Formula & Space group & Case & Method & Remark & Highest Γ-point phonon frequency [cm-1] & experiment \\
\hline
AlB2-type ScB$_{2}$ & P6/mmm & - & PBEsol & doubtful; without LO-TO splitting & 768 & - \\
antiperovskite Sr$_{3}$NSb & Pm$\bar{3}$m & - & PBEsol & without LO-TO splitting & 239 & - \\
PbBeGeO$_{4}$ & I$\bar{4}$ & - & PBEsol & without LO-TO splitting & 807 & - \\
SrMgGe & P$\bar{6}$m2 & - & PET-OMat-S (machine-learned potential) & without LO-TO splitting & 275 & - \\
cubic NiP$_{2}$ & Pa$\bar{3}$ & - & PBEsol & without LO-TO splitting & 475 & - \\
Ba$_{2}$ZnN$_{2}$ & I4/mmm & - & PBEsol & without LO-TO splitting & 647 & - \\
CSi$_{7}$ & P$\bar{4}$m2 & - & PBEsol & without LO-TO splitting & 568 & - \\
rock-salt ZrN & Fm-3m & -3% biaxial strain in the (001) plane, other dimensions held & PBEsol & without LO-TO splitting & 589 & - \\
Lu & P6$_{3}$/mmc & at 4 GPa & PBE & without LO-TO splitting & 137 & - \\
half-Heusler TiCoSb & F$\bar{4}$3m & at 4 GPa & PBEsol & without LO-TO splitting & 277 & TiCoSb (half-Heusler, F-43m) at ambient pressure: highest zone-centre phonon = 264 cm⁻¹ (300 K, Raman spectroscopy) \\
NbCu & I4$_{1}$/amd & - & PET-MAD-S 1.6 (machine-learned potential) & without LO-TO splitting & 218 & - \\
NaLi$_{2}$As & Fm$\bar{3}$m & - & PET-OMat-S (machine-learned potential) & without LO-TO splitting & 318 & - \\
cubic Zn(CN)$_{2}$ & P$\bar{4}$3m & - & r²SCAN & without LO-TO splitting & 2285 & Zn(CN)2 (cubic, doubly interpenetrating diamondoid, Pn-3m): highest zone-centre phonon = 2218 cm⁻¹ (powder, infrared spectroscopy) \\
HgAlS2 & C2/m & - & r²SCAN+rVV10 & without LO-TO splitting & 512 & - \\
wurtzite MgTe & P63mc & - & PBEsol & without LO-TO splitting & 261 & - \\
B2 YAu & - & - & r²SCAN & without LO-TO splitting & 100 & - \\
Ba2SeCl2 & P-4m2 & - & r²SCAN+rVV10 & without LO-TO splitting & 181 & - \\
ZrSn$_{2}$S$_{6}$ & C2/m & - & r²SCAN+rVV10 & without LO-TO splitting & 340 & - \\
TlLuSe$_{2}$ & R$\bar{3}$m & - & r²SCAN & without LO-TO splitting & 169 & - \\
Al$_{3}$Ag & P4/mmm & - & PBEsol & without LO-TO splitting & 292 & - \\
In2TeSe4 & I4/m & - & r²SCAN+rVV10 & without LO-TO splitting & 244 & - \\
ZB GaAs & - & +2.4% uniaxial strain along [110] & LDA & without LO-TO splitting & 272 & unstrained GaAs (F-43m): highest zone-centre phonon = 269.1 cm⁻¹ (polycrystal, 295 K, micro-Raman) \\
NaPF$_{6}$ & P6$_{3}$ & - & r²SCAN+rVV10 & without LO-TO splitting & 889 & - \\
Cs$_{6}$CdTe$_{4}$ & P6$_{3}$mc & - & r²SCAN+rVV10 & without LO-TO splitting & 122 & - \\
γ-TiAl & - & on the lattice of TiGa & WC & without LO-TO splitting & 344 & - \\
BaGaSnH & P3m1 & - & MACE-MPA-0 (machine-learned potential) & without LO-TO splitting & 1122 & - \\
AlWCAs & P3m1 & - & PET-OMAD-S (machine-learned potential) & without LO-TO splitting & 592 & - \\
WMoIrCu & Pmm2 & - & PET-OMat-S (machine-learned potential) & without LO-TO splitting & 235 & - \\
B2 RuGa & Pm-3m & - & PBEsol & without LO-TO splitting & 223 & - \\
B3N2As & I-4m2 & - & PBEsol & without LO-TO splitting & 990 & - \\
Sc$_{3}$YN & Pm$\bar{3}$m & - & r²SCAN & without LO-TO splitting & 274 & - \\
Sb2S3 & - & sheet, -1% biaxial strain in its plane & PBEsol & without LO-TO splitting & 297 & - \\